BaRh2GeAs [I4mm] (-1.5% biaxial strain in the (001) plane) was studied in PBEsol+DMFT, where its linear specific heat coefficient γ equals 5.495 mJ/(mol K²).
Within PBEsol+DMFT, V2HfB6 [P6/mmm, hexagonal] is found to have a linear specific heat coefficient γ of 10.728 mJ/(mol K²).
CrB-type niobium monoboride (NbB) ((001) plane strained biaxially by -1.6%) was studied in PBEsol+DMFT, where its linear specific heat coefficient γ equals 1.212 mJ/(mol K²). When unstrained NbB (Cmcm) is measured, the Sommerfeld coefficient is 1.39 mJ/(mol K²) (roughly).
Mn2CoFe3 [P4/mmm, tetragonal] (at 5 gigapascals) was studied in PBEsol+DMFT, where its linear specific heat coefficient γ equals 38.874 mJ/(mol K²).
MoScB2 [Amm2, orthorhombic] was studied in PBEsol+DMFT, where its linear specific heat coefficient γ equals 3.856 mJ/(mol K²).
In2CuCo2 [I4/mmm, tetragonal] (+2.4% [100] uniaxial strain, lateral dimensions fixed) was studied in PBEsol+DMFT, where its linear specific heat coefficient γ equals 97.60 mJ/(mol K²).
Within PBEsol+DMFT, the (0001) face of Sn2Ti6O [P-3m1, trigonal] (9.4 Å slab) is found to have a linear specific heat coefficient γ of 42.462 mJ/(mol K²).
Ni2MgTe3 [P6322, hexagonal] ((0001) plane strained biaxially by -0.8%) was studied in PBEsol+DMFT, where its linear specific heat coefficient γ equals 11.838 mJ/(mol K²).
Within PBEsol+DMFT, Ti5Ta3 [R32, rhombohedral] is found to have a linear specific heat coefficient γ of 33.072 mJ/(mol K²).
Within PBEsol+DMFT, VPd [P4/nmm] is found to have a linear specific heat coefficient γ of 7.906 mJ/(mol K²).
Within PBEsol+DMFT, Al3RuCo4 [P4mm, tetragonal] is found to have a linear specific heat coefficient γ of 115.68 mJ/(mol K²).
ErZrCo2 [P4/mmm] was studied in PBEsol+DMFT, where its linear specific heat coefficient γ equals 14.292 mJ/(mol K²).
Within PBEsol+DMFT, HfTiSe2Te2 [P-3m1] is found to have a linear specific heat coefficient γ of 6.474 mJ/(mol K²).
InAuPdZr [F-43m, cubic] was studied in PBEsol+DMFT, where its linear specific heat coefficient γ equals 3.536 mJ/(mol K²).
Al2Ag2Co [I4mm, tetragonal] was studied in PBEsol+DMFT, where its linear specific heat coefficient γ equals 7.870 mJ/(mol K²).
Within PBEsol+DMFT, Ta4W2Mo3 [P-3m1] is found to have a linear specific heat coefficient γ of 11.313 mJ/(mol K²).
Within PBEsol+DMFT, CrMo2WC4 [Imm2, orthorhombic] is found to have a linear specific heat coefficient γ of 4.704 mJ/(mol K²).
InPd2Pt [P4/mmm, tetragonal] was studied in PBEsol+DMFT, where its linear specific heat coefficient γ equals 5.564 mJ/(mol K²).
PdS2F [C2221, orthorhombic] was studied in PBEsol+DMFT, where its linear specific heat coefficient γ equals 3.176 mJ/(mol K²).
Pd6ZnTa [P-6m2, hexagonal] was studied in PBEsol+DMFT, where its linear specific heat coefficient γ equals 5.024 mJ/(mol K²).
AlNiMoW [F-43m, cubic] was studied in PBEsol+DMFT, where its linear specific heat coefficient γ equals 9.436 mJ/(mol K²).
Within PBEsol+DMFT, TiLiTe2 [P-3m1, trigonal] is found to have a linear specific heat coefficient γ of 16.580 mJ/(mol K²).
PtRhGe [F-43m, cubic] was studied in PBEsol+DMFT, where its linear specific heat coefficient γ equals 2.670 mJ/(mol K²).
Within PBEsol+DMFT, the (1 0 0) face of PdTi2Si2 [P4/mbm, tetragonal] (6.2 Å slab) is found to have a linear specific heat coefficient γ of 7.575 mJ/(mol K²).
Within PBEsol+DMFT, AlCuNiIr [F-43m, cubic] is found to have a linear specific heat coefficient γ of 5.664 mJ/(mol K²).
Within PBEsol+DMFT, the (11-20) face of CoW [R-3m, rhombohedral] (8.0 Å slab) is found to have a linear specific heat coefficient γ of 12.100 mJ/(mol K²).
Within PBEsol+DMFT, Ni2WSi2 [I4/mmm, tetragonal] is found to have a linear specific heat coefficient γ of 3.110 mJ/(mol K²).
Within PBEsol+DMFT, a freestanding sheet of VSe2 (vanadium(IV) selenide) [P-6m2, hexagonal] (1 ML) is found to have a linear specific heat coefficient γ of 15.282 mJ/(mol K²).
Within PBEsol+DMFT, Cr2Y2CSi2 [C2/m, monoclinic] is found to have a linear specific heat coefficient γ of 8.834 mJ/(mol K²).
Zr2NiSi [Amm2] was studied in PBEsol+DMFT, where its linear specific heat coefficient γ equals 13.536 mJ/(mol K²).
cubic Laves phase Co2Zr was studied in PBEsol+DMFT, where its linear specific heat coefficient γ equals 13.143 mJ/(mol K²).
Within PBEsol+DMFT, Ti3S2Se4 [P-3m1, trigonal] is found to have a linear specific heat coefficient γ of 4.914 mJ/(mol K²).